Simulation summary

Formula; Symmetry; Case; measured; Theory; Result
monoclinic Sr3Sn2As4; C2/c; -; -; r2SCAN+rVV10; "elastic tensor component C11 81.0 GPa; elastic tensor component C12 35.1 GPa; elastic tensor component C13 18.2 GPa; elastic tensor component C22 76.7 GPa; elastic tensor component C23 15.2 GPa; elastic tensor component C33 90.8 GPa"
rock salt tin arsenide; Fm-3m; -; -; r²SCAN; "calculated density 6.77 g/cm³; formation energy ΔE_cp relative to the most competing phases 29 meV per atom; cohesive energy of the solid 3.11 eV/atom; electronic DOS g(E_F) 0.31 per eV per atom"
rhombohedral boron subarsenide; R-3m; -; -; r2SCAN, of the electrons alone, at long wavelengths; "index of refraction 2.721; optical anisotropy Δn 0.026"
Li3BN2; I41/amd; -; -; r2SCAN shifted to the HSE06 gap; "photon energy hν at the 1 per micron onset of direct absorption 5.06 eV; computed onset–gap separation (E_onset − E_gap) 0.55 eV; photon energy hν at the 10 per micron onset of direct absorption 5.45 eV; 589 nm absorption coefficient due to k-conserving transitions 0.00 per μm; theoretical maximum power conversion efficiency of a 0.5 μm thick solar cell from direct absorption 0.0 %"
triclinic Ba2MgFe2B2P4O18; P1; -; -; r2SCAN+U; computed smallest valence-to-conduction band separation at the same k-point 3.56 eV
tetragonal ZnBe3O4; I-42m; (103) surface, top layer half a plane of Zn, then O, from the bulk band edges; -; r²SCAN; E_vac − E_VBM 6.52 eV
orthorhombic hafnium(IV) nitride; Pnma; -; Hf3N4 (I-43d): volume 10.75 Å³/atom (diffraction); r2SCAN+rVV10; volume per atom 11.4 Å³ per atom
trigonal Bi4P2Te3; P-3m1; -; -; the study of doping limits (r2SCAN+rVV10, against HSE06's band edges); "n-type dopability limit below the conduction-band minimum (CBM) 0.01 eV; p-type Fermi-level pinning energy above the valence-band maximum 0.30 eV"